Simulation summary

Calculations on tetragonal MnI2 (manganous iodide) [P4_2/nmc, #137] with r2SCAN+U+rVV10 yield a theoretical density of 4.41 g/cm³. In experiments on MnI2 (CdI2 type, P-3m1), the density is 5.04 g/cm³ (from neutron lattice constants).

Calculations on gamma-Ag2WO4 [Fd-3m] with hybrid DFT (HSE06) yield a computed direct band gap of 3.36 eV, a computed band gap including spin-orbit coupling of 3.28 eV, a theoretical density of 7.32 g/cm³ and an energy above the convex hull of competing phases of 8 meV per atom. As measured, it has a band gap of 3.21 eV (powder, diffuse reflectance). As measured, Ag2WO4 (high-temperature, Pnn2) has a density of 7.88 g/cm³.

With hybrid DFT (HSE06), we obtain for ThOBr2 [P63/mmc] a computed direct band gap of 4.18 eV.

Calculations on trigonal Pb3MgTe2I4 [P-3m1, #164] with hybrid DFT (HSE06) yield a computed VBM–CBM gap of 1.66 eV.

With DFT (PBEsol), we obtain for tetragonal In2AlPAs2 [I-4m2, #119] a lowest Γ-point phonon frequency excluding acoustic modes (imaginary reported as negative) of 56.45 cm⁻¹.

Calculations on Be2Zn6S6TeSe [Pm] with DFT (PBEsol) yield an electron band mass of 0.18 mₑ.

With r2SCAN+rVV10, we obtain for shcherbinaite (divanadium pentoxide) (remark: without LO-TO splitting) a maximum zone-center phonon frequency (no LO-TO splitting) of 1036 cm⁻¹. Measurements on it find a highest zone-centre phonon of 996 cm⁻¹ (layered V2O5 (PDF 41-1426), powder, operando Raman spectroscopy).

With PBEsol+DMFT at 600 K with U = 12 eV, we obtain for O'3-sodium nickel dioxide (u: 12.0, double counting: following, kelvin: 600) a minimum of the magnetic-ion character at the VBM and at the CBM (DMFT, 0 if gapless or if the gap is set by a wide band) of 0.0 %.

Calculations on cubic BN (boron nitride) [F-43m, #216] ((111) in-plane biaxial strain of -1%) with DFT-LDA yield a V/N of 5.6 Å³/atom. Experiment gives unstrained BN (F-43m) a volume of 5.91 Å³/atom (diffraction).

Calculations on orthorhombic trichromium dicarbide with DFT (r2SCAN) yield a V/N of 8.9 Å³/atom. When it is measured, the volume is 8.98 Å³/atom (diffraction).

Calculations on NiAs-type nickel monoantimonide with PET-OMAD-S (machine-learned potential) yield an elastic stiffness coefficient c44 of 64.42 GPa, a Voigt-Reuss-Hill Poisson ratio ν_VRH of 0.298, a longitudinal wave velocity of the polycrystalline aggregate of 4.558 km s⁻¹, a v_t (polycrystal) of 2.445 km s⁻¹ and a θ_D^el of 316.9 K.

Calculations on bcc elemental barium (uniaxial strain ∥ [111]: +2.4%, transverse dimensions constant) with DFT (PBEsol) yield an electron-phonon resistivity at 300 K of 30.9 μΩ cm. In experiments on unstrained Ba (Im-3m), the resistivity is 36 μΩ cm (293 K, electrical conductivity).

Calculations on triclinic Na2BiO2Cl [P-1, #2] with HSE06+D3 yield a V/N of 17.3 Å³/atom.

With MACE-MPA-0 (machine-learned potential), we obtain for cubic ZnGa2 [Fm-3m, #225] a V/N of 19.0 Å³/atom.

With DFT (r2SCAN), we obtain for Ni3HgGeS2 [R-3m] a V/N of 15.7 Å³/atom.

Calculations on rutile-type ruthenia with r2SCAN, for the best-conducting or the mean polarisation yield a lowest plasmon energy for the electric field along the most conductive direction or averaged over directions of 10.51 eV.

With r2SCAN+rVV10, we obtain for trigonal Cs3Gd2Cl9 [P-3m1, #164] a theoretical density of 3.81 g/cm³, an energy above the convex hull of competing phases of 17 meV per atom and a cohesive energy of 4.20 eV per atom.

With GW (G0W0 from PBE), we obtain for rock-salt sodium bromide [Fm-3m, #225] (-1.5% (110) biaxial strain, out-of-plane dimension fixed) a computed VBM–CBM gap of 6.68 eV. As measured, unstrained NaBr (Fm-3m) has a band gap of 7.1 eV.

With DFT (PBEsol), we obtain for dolomite CaMgC2O6 [R-3, #148] ((0001) in-plane biaxial strain of -3%) a computed VBM–CBM gap of 4.96 eV.

With a learned potential, Reuss's bound at 300 K, on a structure that the potential relaxed and DFT didn't, we obtain for rhombohedral Cs4MnZr2Cl12 [R-3m, #166] a Reuss bulk modulus at 300 K from a machine-learning interatomic potential of 11.8 GPa.

With DFT (r2SCAN), we obtain for orthorhombic K2CoMnS4 [C222, #21] an E_form of -0.94 eV per atom.

Calculations on tetragonal Mg3Mn4Fe9As8 [P4mm, #99] with DFT (r2SCAN) yield a net magnetic moment μ of 0.31 μB per atom.

Calculations on trigonal In2AlN3 [P-3m1, #164] (uniaxial strain ∥ [0001]: +2.4%, transverse dimensions constant) with revPBE yield an electron band mass of 0.15 mₑ.

Calculations on rhombohedral MoCl3 (molybdenum(III) chloride) [R-3, #148] with r2SCAN+rVV10 yield a theoretical density of 3.64 g/cm³, an energy above the convex hull of competing phases of -89 meV per atom and a cohesive energy of 3.75 eV per atom. Experimentally, MoCl3 (phase not stated) has a density of 3.74 g/cm³.

With DFT (PBEsol), we obtain for cubic La4Pb3 [I-43d, #220] an average linear CTE at 300 K from full quasi-harmonic PBEsol calculations of 11.2 ×10⁻⁶ K⁻¹ and a proportion of the expansion from γ > 0 modes offset by γ < 0 modes at 300 K in PBEsol of 0.0 %.

Calculations on orthorhombic Pb2MoO4F2 [Aea2, #41] with r2SCAN, static, by perturbation theory yield a powder average of the second-order non-linear coefficient d at zero frequency of 3.03 pm/V and a max. static d_eff (all polarizations parallel) of 4.62 pm/V.

Calculations on monoclinic AgPdCrF6 [P2/m, #10] with r2SCAN+U yield a maximum atomic magnetic moment μ_max of 2.42 μB, a net magnetization of 0.00 T and an energy of the lowest non-ferromagnetic order relative to the ferromagnetic state of -85 meV per magnetic atom.

Calculations on tetragonal LiGa2Al2 [I4/mmm, #139] with r2SCAN, for the best-conducting or the mean polarisation yield a lowest plasmon energy for the electric field along the most conductive direction or averaged over directions of 14.44 eV.

Calculations on monoclinic K2NiVBr6 [P2_1/c, #14] with r2SCAN+U yield a theoretical density of 4.03 g/cm³ and an energy above the convex hull of competing phases of 58 meV per atom.

With DFT (r2SCAN), we obtain for rhombohedral Ta2Mo3 [R-3m, #166] a ρλ figure of merit for basal-plane transport of 9.184 10⁻¹⁶ Ω m², a ρ_0 × λ (∥ c) of 11.27 10⁻¹⁶ Ω m², a Voigt-Reuss-Hill Poisson ratio ν_VRH of 0.317, a longitudinal wave velocity of the polycrystalline aggregate of 5.421 km s⁻¹, a v_t (polycrystal) of 2.808 km s⁻¹ and a θ_D^el of 367.7 K.

With RPBE, we obtain for SiSn [R-3m] a computed VBM–CBM gap of 0.00 eV.

With GFN1-xTB (tight binding), we obtain for zinc-blende GaAs [F-43m] (-1.5% biaxial strain in the (111) plane) a V/N of 23.6 Å³/atom. When unstrained GaAs (F-43m) is measured, the volume is 22.59 Å³/atom (diffraction).